[r2SCAN+U] LiFe(AsO4)(OH) (P-1): Neel temperature = 86 K, mean field temperature = 182 K, Curie Weiss temperature = -202 K, magnon bandwidth = 20 meV, fastest magnon speed = 9.7 km/s, slowest magnon speed = 2.3 km/s
[r2SCAN+U] rubidium chromium tin oxide (RbCrSnO₄) (Pm, #6): Neel temperature = 32 K, mean field temperature = 82 K, Curie Weiss temperature = 38 K, magnon bandwidth = 25 meV, fastest magnon speed = 3.1 km/s
[r2SCAN+U] MgMnO₈Se₂ (I4̄m2, #119): Neel temperature = 9.3 K, mean field temperature = 23 K, Curie Weiss temperature = -30 K, magnon bandwidth = 2.7 meV, fastest magnon speed = 2.0 km/s, slowest magnon speed = 0.02 km/s
[r2SCAN] intermetallic Ti₄Nb₃In (P4/mmm, #123) (remark: The state that began with all its spins parallel has lost its moments, and lies 22 meV per spin above this order in r2SCAN, which is far less than parallel spins do in the model. So its spins don't follow the model, and none of these values can be relied on): Neel temperature = 479 K, mean field temperature = 586 K, Curie Weiss temperature = -303 K, magnon bandwidth = 299 meV, fastest magnon speed = 88 km/s
[r2SCAN+rVV10] CrTeCl (P3m1): Neel temperature = 48 K, mean field temperature = 335 K, Curie Weiss temperature = 323 K, magnon bandwidth = 101 meV
[r2SCAN] barium iridium vanadium oxide (BaIrV₂O₈) (P3̄, #147): Neel temperature = 13 K, mean field temperature = 20 K, Curie Weiss temperature = 18 K, magnon bandwidth = 15 meV, fastest magnon speed = 1.4 km/s, slowest magnon speed = 0.63 km/s
[r2SCAN] intermetallic CrRuIrAl (F4̄3m, #216): Neel temperature = 35 K, mean field temperature = 96 K, Curie Weiss temperature = -393 K, fastest magnon speed = 23 km/s
[r2SCAN+U+rVV10] cesium potassium molybdenum bromide (CsKMoBr₆) (P312, #149): Neel temperature = 1.9 K, mean field temperature = 2.8 K, Curie Weiss temperature = -0.66 K, magnon bandwidth = 0.85 meV, fastest magnon speed = 0.46 km/s, slowest magnon speed = 0.29 km/s
[r2SCAN] SrFe2C2 (I4/mmm) (remark: The state that began with all its spins parallel has moments of quite other sizes, and lies 55 meV per spin above this order in r2SCAN, which is far less than in the model. So its spins don't follow the model, and none of these values can be relied on): Neel temperature = 370 K, mean field temperature = 751 K, magnon bandwidth = 296 meV, fastest magnon speed = 92 km/s, slowest magnon speed = 45 km/s
[r2SCAN+U] cobalt tellurite (CoTeO₃) (Pnma, #62): Neel temperature = 28 K, mean field temperature = 44 K, Curie Weiss temperature = -44 K, magnon bandwidth = 8.0 meV, fastest magnon speed = 3.3 km/s, slowest magnon speed = 1.3 km/s; vs observed: Néel temperature = 78 K (from the magnetic susceptibility)
[r2SCAN+U] ZnScCrO4 (Imma): Neel temperature = 23 K, mean field temperature = 61 K, Curie Weiss temperature = -70 K, magnon bandwidth = 11 meV, fastest magnon speed = 4.8 km/s
[r2SCAN] actinium iron nitride (AcFeN₃) (C2/m, #12): Neel temperature = 64 K, mean field temperature = 993 K, Curie Weiss temperature = -1060 K, magnon bandwidth = 271 meV, fastest magnon speed = 110 km/s, slowest magnon speed = 36 km/s
[r2SCAN] CCo₂La₂Si (Immm, #71): Neel temperature = 69 K, mean field temperature = 152 K, magnon bandwidth = 197 meV
[r2SCAN+U+rVV10] lead vanadium chloride (PbV₂Cl₆) (P3̄1m, #162): Neel temperature = 17 K, mean field temperature = 27 K, Curie Weiss temperature = -27 K, magnon bandwidth = 4.7 meV, fastest magnon speed = 1.8 km/s
[r2SCAN+U] WP4O12 (C2/c): Neel temperature = 1.4 K, mean field temperature = 3.3 K, Curie Weiss temperature = -3.1 K, magnon bandwidth = 0.86 meV, fastest magnon speed = 0.63 km/s, slowest magnon speed = 0.02 km/s
[r2SCAN] strontium zinc ruthenium oxide (Sr₃ZnRu₂O₉) (P3̄m1, #164): Neel temperature = 235 K, mean field temperature = 425 K, Curie Weiss temperature = -659 K, magnon bandwidth = 79 meV, fastest magnon speed = 41 km/s, slowest magnon speed = 24 km/s